Calculated properties

single-layer PtTe2 contacted by Co(10-10) by r2SCAN+rVV10 with HSE06 band edges (remark: this method failed a lab check: a barrier's change between two contacts, against spectra) -> electron barrier height 0.928 eV, hole barrier height -0.277 eV
ordered Ba0.5Ca0.5CO3 (P2_1/m) by r2SCAN -> Pugh ratio (K/G) 2.13, longitudinal elastic wave velocity (vl) 5.28 km s⁻¹, transverse speed of sound 2.84 km s⁻¹, average acoustic velocity 3.17 km s⁻¹, θD 398 K, minimum phonon thermal conductivity 1.1 W/(m·K)
CsNaMnS3 (Cmcm) by r2SCAN+rVV10 -> Na NQCC (absolute value) 1.19 MHz, highest-frequency Na NQR line 0.624 MHz, zz component of the Mn electric-field-gradient tensor in its principal axis system 1.27 ×10²¹ V/m², Mn quadrupolar asymmetry parameter ηQ 0.41, Mn NQCC (absolute value) 10.2 MHz, highest-frequency Mn NQR line 2.95 MHz
RbErO2 (R-3m), evaluated at temperature T = 300 K by r2SCAN -> frequency ω at which the normalized cumulative κL reaches 50% 85 cm-1, frequency ω at which the normalized cumulative κL reaches 90% 156 cm-1
Cd2Sn2SbP3 (C2), C on P's site, site 2b at 0 0.77 0.5 by r2SCAN+rVV10 with HSE06 band edges -> (-/0) thermodynamic transition level above the valence band edge 0.03 eV, (-/0) thermodynamic transition level below the conduction band edge 0.78 eV
Sr3In2O6 (I4/mmm), hole carriers by r2SCAN+SOC -> Seebeck coefficient α for a doping density of 1e+18/cm³ at 300 K 558 μV K⁻¹, Seebeck coefficient α for a doping density of 1e+19/cm³ at 300 K 360 μV K⁻¹, Seebeck coefficient α for a doping density of 1e+20/cm³ at 300 K 174 μV K⁻¹, Seebeck coefficient α for a doping density of 1e+21/cm³ at 300 K 40 μV K⁻¹
CrGe2F6 (P-1) by rev-vdW-DF2 -> E_form -2.18 eV atom⁻¹
WAg5 (R32) by PBEsol (remark: doubtful: the cells may be in different spin or electronic states, so their differences needn't come from the stated change) -> mean density of states in a window of roughly ±0.2 eV centred on EF 0.983 states/eV per atom, direction-averaged Drude plasma frequency 2.697 eV, in-plane Drude plasma frequency 2.381 eV, free-carrier plasma energy in the c direction 3.239 eV, product of resistivity and electron mean free path, averaged over directions 13.69 10⁻¹⁶ Ω m², ρλ perpendicular to the c-axis 17.46 10⁻¹⁶ Ω m²
Na3Sc2SbS6 (C2/m) by r2SCAN -> electron effective mass m* 1.40 mₑ
Sr2AlV11O22 (Amm2) by r2SCAN+U shifted to the HSE06 gap -> calculated excess of the optical onset over the energy gap 0.03 eV, lowest photon energy with direct absorption coefficient α_dir ≥ 10 μm⁻¹ 1.52 eV, α_dir(589 nm) 33 per μm, theoretical maximum power conversion efficiency of a 0.5 μm thick solar cell from direct absorption 32.4 %
film of hexagonal NbB2(10-11) on tetragonal Ta2Ni(110) by r2SCAN+rVV10 -> work of separation 4.76 J/m^2, shortest film–substrate distance 2.23 Å, contact potential difference Φ(NbB2) − Φ(Ta2Ni) 0.45 eV
Tl2MnZr2Te6 (C2/m) by r2SCAN+rVV10 -> hull distance 31 meV atom⁻¹, cohesive energy per atom 3.95 eV atom⁻¹, density ρ 6.55 g/cm³, DFT+SOC formation energy -0.721 eV atom⁻¹
Rh4CuAl5 (P4/mmm), -1.2% biaxial strain in the (001) plane by r2SCAN -> cell parameter a 2.929 Å, unit cell dimension c 15.14 Å, density ρ 7.801 g/cm³, average nearest-neighbor distance 2.563 Å, shortest Rh–X distance (X in the first shell) 2.564 Å, largest Rh–ligand distance in the first coordination shell 2.572 Å
FeH3 (Pm-3m) by r2SCAN -> unscreened free-carrier plasma energy ħω_p 5.35 eV, lowest plasmon energy ħω_pl 22.41 eV, quasi-static Q_LSPR (−ε1/ε2) at 633 nm 0.22, solar absorptivity of the opaque material 45 %, visible light transmission (VLT) through a 10 nm film 41 %, mean imaginary part of the interband dielectric function from 800 to 2500 nm 23
film of β-WP2(010) on trigonal SrZn2As2(10-11) by r2SCAN+rVV10 -> shortest film–substrate distance 2.34 Å, dipole-induced potential shift at the interface 1.33 eV
ScMgPdCu (F-43m) by r2SCAN -> calculated band gap 0.00 eV
ordered CuIn0.5Ga0.5Se1.5S0.5 (Cm) by HSE06 -> electron effective mass m* 0.11 mₑ
La2O2Se (I4/mmm), +0.5% biaxial strain in the (001) plane by r2SCAN -> (001) out-of-plane strain -0.335 %
V6CoIr (Pm-3) by r2SCAN -> volume per atom 12.9 Å³/atom
BiInF4 (I4_1/amd) by r2SCAN -> calculated band gap 2.47 eV
Ca2Sn2Bi (P4/mbm) by r2SCAN+rVV10 -> CIE 1976 lightness 80, a* (CIELAB colour) -1, CIE 1976 b* coordinate 5, CIELAB chroma C* 5
CdGa2O4 (Fd-3m), on the lattice of ZnGa2O4 by HSE06 -> calculated band gap 4.03 eV [lab value: unstrained CdGa2O4 (Fd-3m): band gap 3.5 eV (powder, diffuse reflectance)]
ordered InP0.25As0.75 (Pmm2) by PET-OMat-S (machine-learned potential) -> directionally averaged lattice thermal conductivity κL at 300 K 22.32 W/(m·K), isotropic average of the lattice thermal conductivity tensor at 300 K in the absence of isotopic disorder 22.36 W/(m·K)
In3GaO6 (R-3) by r2SCAN -> electron effective mass m* 0.22 mₑ
La2Cu7Al3 (P2/m) by r2SCAN -> Fermi-level density of states 0.45 per eV per atom
PbZnS2 (Pmn21), at 4 GPa by GLLB-SC -> calculated direct band gap 2.081 eV
Li5SbO5 (C2/m) by HSE06 -> calculated direct band gap 5.01 eV
Sc2GeSe (R-3m) by LDA -> mean density of states in a window of roughly ±0.2 eV centred on EF 0.254 states/eV per atom, average Fermi velocity 5.024 10⁵ m/s
LiCu2BP2O8(OH)2 (C2/c) by r2SCAN -> ω_max 3688 cm-1, frequency of the highest longitudinal optical (LO) mode at the Γ point 3688 cm-1, average phonon frequency 639 cm-1, Debye temperature from the first moment of the phonon density of states 1226 K, maximum phonon gap 2442 cm-1, zero-point energy 118.8 meV atom⁻¹
Lu2Si2O7 (C2/m), O interstitial (O_i) by r2SCAN with HSE06 band edges (remark: further charges may be stable) -> no. of unpaired e⁻ (charge +2) 0.00, no. of unpaired e⁻ (charge +1) 1, no. of unpaired e⁻ (charge 0) 0.00, no. of unpaired e⁻ (charge -2) 0.00
V2RhPd8 (C2/m) by r2SCAN -> magnetization M 0.23 μB/atom
PdPt2Bi2 (R-3m) by OFR2 -> volume per atom 21.0 Å³/atom